Calculated properties

According to HSE06 hybrid DFT, MgAgAs-type LuPtSb has a calculated min. direct gap of 0.53 eV.
At the r²SCAN+rVV10 level, monoclinic SiAsS3 [C2/m, no. 12] shows a calculated min. direct gap of 1.96 eV.
According to r²SCAN+rVV10, BaSr2MnSe4 [Cmcm] has a calculated min. direct gap of 2.06 eV.
At the r²SCAN0 level, tetragonal strontium oxide (SrO2) [I4/mmm, no. 139] shows a calculated min. direct gap of 5.63 eV.
According to HSE06 hybrid DFT, cubic Cs3SbSe3 [P2_13, no. 198] has a calculated min. direct gap of 3.09 eV, a calculated band-gap energy (incl. SOC) of 3.00 eV and a calculated E_g^dir (with SOC) of 3.02 eV.
According to HSE06 hybrid DFT, monoclinic SrAlB3O6F2 [P2_1/c, no. 14] has a calculated min. direct gap of 7.84 eV and a calculated band-gap energy (incl. SOC) of 7.84 eV.
According to HSE06 hybrid DFT, C12H9BrN2 [P-1] has a calculated min. direct gap of 2.97 eV and a calculated band-gap energy (incl. SOC) of 2.90 eV.
According to HSE06 hybrid DFT, FrZnAmSe3 [Cmcm] has a calculated min. direct gap of 1.54 eV.
According to HSE06 hybrid DFT, tetragonal titanium tin oxide (TiSn2O4) [P4_2/mbc, no. 135] has a calculated min. direct gap of 2.03 eV. In experiments on it, the optical gap is 1.5 eV (roughly, the onset of the photovoltage, at an unstated temperature, by surface photovoltage spectroscopy, on a powder).
According to HSE06 hybrid DFT, rhombohedral strontium yttrium chromium oxide (Sr3YCrO6) [R-3c, no. 167] has a calculated min. direct gap of 4.72 eV.
At the r²SCANh level, hexagonal lithium molybdenum nitride (Li2MoN2) [P6_3/mmc, no. 194] shows a calculated min. direct gap of 2.43 eV, a calculated band-gap energy (incl. SOC) of 1.07 eV, a calculated density of 5.32 g cm⁻³ and a signed distance to the hull of all other phases (positive above) of 16 meV atom⁻¹.
According to HSE06 hybrid DFT, cubic francium sodium terbium bromide (Fr2NaTbBr6) [Fm-3m, no. 225] (remark: 4f levels left out) has a calculated min. direct gap of 5.51 eV, a calculated band-gap energy (incl. SOC) of 5.35 eV and a calculated E_g^dir (with SOC) of 5.35 eV.
According to HSE06 hybrid DFT, hexagonal sodium zinc sulfide (Na6ZnS4) [P6_3mc, no. 186] has a calculated min. direct gap of 3.24 eV and a calculated band-gap energy (incl. SOC) of 3.24 eV. In the lab, it shows a band gap of 3.47 eV (diffuse reflectance).
According to HSE06 hybrid DFT, trigonal yttrium bismuth tungsten oxide (YBiWO6) [P-31c, no. 163] has a calculated min. direct gap of 3.29 eV, a calculated band-gap energy (incl. SOC) of 2.31 eV and a calculated E_g^dir (with SOC) of 2.81 eV. As measured, YBiWO6 (phase not stated) has a band gap of 2.71 eV.
At the HSE06 hybrid DFT level, monoclinic C11H14Cl3NO3 [P2_1, no. 4] shows a calculated min. direct gap of 5.40 eV and a calculated band-gap energy (incl. SOC) of 5.40 eV.
According to HSE06+D3, orthorhombic InSbS3 [Cmc2_1, no. 36] has a calculated min. direct gap of 1.77 eV, a calculated density of 4.90 g cm⁻³ and a signed distance to the hull of all other phases (positive above) of 71 meV atom⁻¹.
At the HSE06 hybrid DFT level, monoclinic Na2C3O2 [C2/c, no. 15] shows a calculated min. direct gap of 5.11 eV and a calculated band-gap energy (incl. SOC) of 5.09 eV.
According to HSE06 hybrid DFT, monoclinic GeSi2Se6 [C2/c, no. 15] has a calculated min. direct gap of 2.08 eV and a calculated band-gap energy (incl. SOC) of 2.08 eV.
According to HSE06 hybrid DFT, Zn2GeSe4 [I-4] has a calculated min. direct gap of 2.02 eV, a calculated band-gap energy (incl. SOC) of 1.88 eV and a calculated E_g^dir (with SOC) of 1.88 eV.
According to HSE06 hybrid DFT, monoclinic C5H5ClCuN2O3 [C2/c, no. 15] has a calculated min. direct gap of 3.42 eV.
At the HSE06 hybrid DFT level, monoclinic rubidium copper molybdenum chloride (RbCuMoCl6) [C2, no. 5] shows a calculated min. direct gap of 1.64 eV.
At the HSE06 hybrid DFT level, tetragonal CaLaAlSiN4 [I-4, no. 82] shows a calculated min. direct gap of 4.22 eV, a calculated band-gap energy (incl. SOC) of 4.11 eV, a calculated density of 4.66 g cm⁻³ and a signed distance to the hull of all other phases (positive above) of 102 meV atom⁻¹.
At the HSE06 hybrid DFT level, tetragonal sodium neptunium sulfide (NaNp5S8) [I-4, no. 82] shows a calculated min. direct gap of 1.93 eV.
At the HSE06 hybrid DFT level, CaCePa2O8 [I-4m2] shows a calculated min. direct gap of 3.53 eV, a calculated band-gap energy (incl. SOC) of 3.46 eV and a calculated E_g^dir (with SOC) of 3.46 eV.